| formula | unit cell volume, experimental |
|---|---|
| SmSI (R-3m, hexagonal axes, 18 atoms per cell) | 584.2 Å³, or 32.46 Å³ per atom |
| Mg3N2 (Ia-3, Z = 16, time-of-flight neutron powder diffraction) | 985.9 Å³, or 12.32 Å³ per atom |
| (NH4)2ReF6 (trigonal, P-3m1, 17 atoms per cell) | 151.7 Å³, or 8.92 Å³ per atom |
| Sr5Nb5O17 (Pnnm, 54 atoms per cell, 295 K, diffraction) | 735.7 Å³, or 13.62 Å³ per atom |
| TiH2 (δ (fcc), Fm-3m, Z = 4, hydrogen-saturated, H/M = 2.0, XRD) | 86.59 Å³, or 7.22 Å³ per atom |
| Ba7GeB3BrO13 (Pbam, 100 atoms per cell, 296 K, diffraction) | 1703 Å³, or 17.03 Å³ per atom |
| Ca2BeSi2O7 (P-421m, 24 atoms per cell, diffraction) | 276.1 Å³, or 11.50 Å³ per atom |
| CoH2C2N4 (Pnnm, 18 atoms per cell, 293 K, diffraction) | 188.7 Å³, or 10.48 Å³ per atom |
| Ag2H5C6SBrO5 (P21/c, Z = 4, 295 K, diffraction) | 1023 Å³, or 12.79 Å³ per atom |
| AgTlO2 (R-3m, hexagonal axes, Z = 3, powder) | 207.5 Å³, or 17.29 Å³ per atom |
| Nb4Fe2N (eta (filled Ti2Ni type), Fd-3m, 112 atoms per cell) | 1454 Å³, or 12.99 Å³ per atom |
| Ho (hexagonal, P63/mmc, 2 atoms per cell) | 62.38 Å³, or 31.19 Å³ per atom |
| PbSe (Fm-3m, Z = 4, diffraction) | 231.5 Å³, or 28.93 Å³ per atom |
| Co (fcc, Fm-3m, 4 atoms per cell, powder, in Co-W compact annealed at 800 C, X-ray diffraction) | 44.89 Å³, or 11.22 Å³ per atom |
| VO (NaCl type, Fm-3m, Z = 4, 298 K) | 67.57 Å³, or 8.45 Å³ per atom |
| GdMn2 (C15, Fd-3m, 24 atoms per cell) | 463.7 Å³, or 19.32 Å³ per atom |
| CoH5C3ClO5 (Pbca, Z = 8, 296 K, diffraction) | 1288 Å³, or 10.73 Å³ per atom |
| LiMn2O4 (Fd-3m, 56 atoms per cell, diffraction) | 560.6 Å³, or 10.01 Å³ per atom |
| FeBPbO4 (Pnma, 28 atoms per cell, diffraction) | 348.2 Å³, or 12.43 Å³ per atom |
| SbH14C4Cl5O2 (Pnma, 104 atoms per cell, 223 K, diffraction) | 1515 Å³, or 14.56 Å³ per atom |
| LaCd (CsCl type (B2), Pm-3m, 2 atoms per cell) | 59.78 Å³, or 29.89 Å³ per atom |
| Ba3Y4O9 (R3, hexagonal axes, Z = 3, 293 K, X-ray and neutron powder diffraction) | 814.3 Å³, or 16.96 Å³ per atom |
| Ho3Ga5O12 (Ia-3d, 160 atoms per cell, 300 K, diffraction) | 1856 Å³, or 11.60 Å³ per atom |
| U2Ni12As7 (P-6, 21 atoms per cell, diffraction) | 292.3 Å³, or 13.92 Å³ per atom |
| Na (fcc, Fm-3m, 4 atoms per cell, 78 K, induced by plastic deformation at -253 C) | 152.2 Å³, or 38.05 Å³ per atom |
| Co (hcp, P63/mmc, 2 atoms per cell, 298 K) | 22.15 Å³, or 11.07 Å³ per atom |
| Ag10Te4Br3 (Cmc21, Z = 8, 223 K, diffraction) | 3302 Å³, or 24.28 Å³ per atom |
| HgTe (zinc-blende, F-43m, 8 atoms per cell) | 269.7 Å³, or 33.71 Å³ per atom |
| BaVSe3 (P63/mmc, Z = 2, diffraction) | 248.7 Å³, or 24.87 Å³ per atom |
| LaCO3F (hexagonal bastnäsite, P-62c, Z = 6, 298 K, powder XRD) | 439.8 Å³, or 12.22 Å³ per atom |
| Fe2Ge (B8_2, P63/mmc, Z = 2) | 71.85 Å³, or 11.97 Å³ per atom |
| C9F8 (P-1, 34 atoms per cell, 293 K, diffraction) | 444.5 Å³, or 13.07 Å³ per atom |